C1 Cd2 [Fm-3m, no. 225] by PBEsol -> volume per atom 16.1 Å³ per atom
As3 Au3 Cu1 Nb1 [P3, no. 143] by r²SCAN+rVV10 -> volume per atom 18.4 Å³ per atom
Ti1 W1 [Cmmm, no. 65] by HSE06 -> volume per atom 16.0 Å³ per atom
Ba4SbICl4 [Cm], +1.5% uniaxial strain along [010] by PET-OMAD-S+D3(BJ) (machine-learned potential) -> volume per atom 35.8 Å³ per atom
Ca2 La1 Nb1 O6 [P2_1/c, no. 14], -0.5% strain applied along the [001] axis by PBEsol -> volume per atom 13.7 Å³ per atom
VFeRhPd [P4mm] by r2SCAN -> volume per atom 13.7 Å³ per atom
Rb2Mg2H4ClF [I4/mmm] by r²SCAN+SOC -> volume per atom 16.1 Å³ per atom
In1 Sn1 [Fddd, no. 70] by AM05 -> volume per atom 26.6 Å³ per atom
Cr1 Rh12 Zn3 [P4/mmm, no. 123] by r2SCAN -> volume per atom 13.6 Å³ per atom
Br6 Ca1 Mn1 Na2 [R3, no. 146] by r²SCAN+U+rVV10 -> volume per atom 28.5 Å³ per atom
C2CdN2S2 [P21/c] by MACE-MPA-0+D3(BJ) (machine-learned potential) -> volume per atom 17.8 Å³ per atom
wurtzite indium monoantimonide [P6_3mc, no. 186], -1.2% strain applied along the [0001] axis by PET-MAD-S 1.6 (machine-learned potential) -> volume per atom 34.7 Å³ per atom [experimental value: unstrained InSb (F-43m): volume = 33.85 Å³/atom (diffraction)]